1. NiAu2Zn5 (I4/mmm): r2SCAN mean Bader basin volume (Ni) 13.3 Å³, mean Bader basin volume (Au) 19.4 Å³, mean Bader basin volume (Zn) 12.2 Å³
2. orthorhombic CdSnSbAs (I212121), evaluated at temperature T = 300 K: r2SCAN+rVV10 lattice thermal conductivity 4.6 W/(m K), isotopically pure lattice thermal conductivity 4.6 W/(m K), lattice thermal conductivity in 100 nm grains 2.2 W/(m K), lattice thermal diffusivity 3.6 mm²/s, isochoric heat capacity 1.28 MJ/(m³ K), heat capacity weighted anharmonic linewidth percent of frequency 1.7
3. FrCuGaF6 (Imma): r2SCAN net moment 0.00 μB/atom
4. hexagonal NaCdAs (P-6m2): PET-MAD-S 1.6 (machine-learned potential) volume 26.2 Å³/atom; vs measured: NaCdAs (Pnma): volume 22.71 Å³/atom (diffraction)
5. orthorhombic Si2ON2 (Cmc21), nickel dopant on a silicon site: r2SCAN with HSE06 band edges (remark: further charges may be stable) transition level above valence band (-2/-3) 6.47 eV, transition level below conduction band (-2/-3) 0.13 eV
6. cubic TiCoSn (F-43m): optB86b-vdW net moment 0.00 μB/atom; vs measured: saturation moment per atom 0.119 μB (C1_b half-Heusler)
7. orthorhombic Ca2CuGeSi2 (Fmmm): r2SCAN states at the Fermi level per eV per atom of its element (Ca 3d) 0.14, states at the Fermi level per eV per atom of its element (Cu 3d) 0.032, states at the Fermi level per eV per atom of its element (Ge 4s) 0.002, states at the Fermi level per eV per atom of its element (Ge 4p) 0.10, states at the Fermi level per eV per atom of its element (Si 3p) 0.14
8. cubic ZrTa3C4 (Pm-3m): r2SCAN states at Fermi level with spin-orbit coupling 0.28 per eV per atom, cohesive energy with spin-orbit coupling 8.08 eV/atom
9. cubic Sr6BiO8 (Fm-3m): r2SCAN interband ε2 (3 eV) 0.25, interband ε2 (5 eV) 2.6
10. tetragonal Y2AgGa8 (P4/mmm): r2SCAN colour CIELAB (L*) 87, colour CIELAB (a*) -1, colour CIELAB (b*) 0.00, colour CIELAB (C*) 1
11. tetragonal Sr2Pd4Ga3Si (P-4m2): r2SCAN shear modulus 22.4 GPa, Young's modulus 62.0 GPa, Poisson ratio 0.39, density 7.10 g/cm³, hydrostatic bulk modulus 90.4 GPa, universal anisotropy index 2.1
12. Ni(O2)F (C2221): r2SCAN+U theoretical band gap 0.00 eV